DFT results

Formula	Symmetry	System	experiment	Functional	Remark	Result
sodium hexafluorotantalate	P4₂/mcm, no. 132	-	-	HSE06	doubtful	electron effective mass 6.39 m_e
cubic Laves phase ThOs₂	-	V_Th⁰, 24-atom simulation cell, Os-rich chemical potentials	-	PET-OMat-S (machine-learned potential)	-	E_f 2.64 eV
Ba1 K1 S4 Ta1	P2₁/m, no. 11	-	-	r²SCAN+rVV10	-	mean atomic volume 29.5 A^3/atom
Pm-3m CoAl(110) on Ia-3 Sc2O3(110)	-	-	-	r²SCAN+rVV10	this method failed a lab check: work of separation	work of separation 1.25 J/m^2
Ca1 F6 Na1 Sc1	P3, no. 143	-	-	SevenNet-0 (machine-learned potential)	-	bulk modulus 87 GPa
S1 Se3 Sn4	R3̄m, no. 166	uniaxially strained by -3.6% along [11̄00]	unstrained S1 Se3 Sn4 (alloy, Pnma): band gap = 0.94 eV (300 K)	LC-ωPBE+SOC	doubtful: the cells may be in different spin or electronic states, so their differences needn't come from the stated change	calculated bandgap energy 0.43 eV
Cs1 O8 P2 Pu1	P3̄, no. 147	-	-	r²SCAN+U	-	closest P–O contact distance 1.48 angstrom; closest Pu–O contact distance 2.14 angstrom; closest Cs–O contact distance 3.20 angstrom
Ba2 Ge5 Zn3	Ibam, no. 72	-	-	r2SCAN	-	resistivity–mean free path product along the worst axis 106 ×10⁻¹⁶ Ω m²
cubic PbS(100)/cubic ZrOS(100) junction	-	-	-	r²SCAN+rVV10	-	work of separation 1.21 J/m^2; closest atomic contact across the interface 2.51 angstrom; interface dipole potential step ΔV 0.26 eV
iron(II) oxide	C2/c, no. 15	-	FeO (phase not stated): Debye temperature = 360 K (calorimetric, from heat capacity near 40 K, apparently counted per formula unit rather than per atom); FeO (rock salt, Fm-3m): longitudinal speed of sound = 6.35 km/s (polycrystal), transverse speed of sound = 3.06 km/s (polycrystal)	r²SCAN+U	-	ratio of bulk modulus to shear modulus 2.59; longitudinal wave velocity 6.52 km s⁻¹; transverse elastic wave velocity v_t 3.29 km s⁻¹; average sound speed v_avg 3.69 km s⁻¹; Θ_D 505 K; κ_ph,min 1.5 W/m-K
Al1 In1 N2	Pmn2₁, no. 31	V_In⁰ (site 1 of 2), simulation box of 32 atoms	-	r2SCAN	-	total spin magnetic moment of the cell 3 μ_B; maximum atom-resolved spin moment 0.650 μ_B
Cu2 Sc1 Zn1	Fm3̄m, no. 225	-	-	r2SCAN	-	optical reflectivity R at 450 nm 32 %; optical reflectivity R at 550 nm 54 %; optical reflectivity R at 633 nm 71 %; optical reflectivity R at 650 nm 71 %